Simulation summary

| formula | symmetry | system | functional | volume per atom [Å^3/atom] | observed |
|---|---|---|---|---|---|
| Ga$_3$Nb | No. 139 | +0.75% isotropic strain within the (001) plane | GGA-PBEsol | 15.6 | unstrained Ga3Nb (I4/mmm): volume = 15.65 Å³/atom (293 K, diffraction) |
| Pt6In2B | Fm-3m | - | GGA-PBEsol | 15.2 | - |
| EuCuSeF | P4/nmm | - | r²SCAN | 17.7 | volume = 18.14 Å³/atom (diffraction) |
| CsRh4P3 | P4/mmm | - | r²SCAN | 19.1 | - |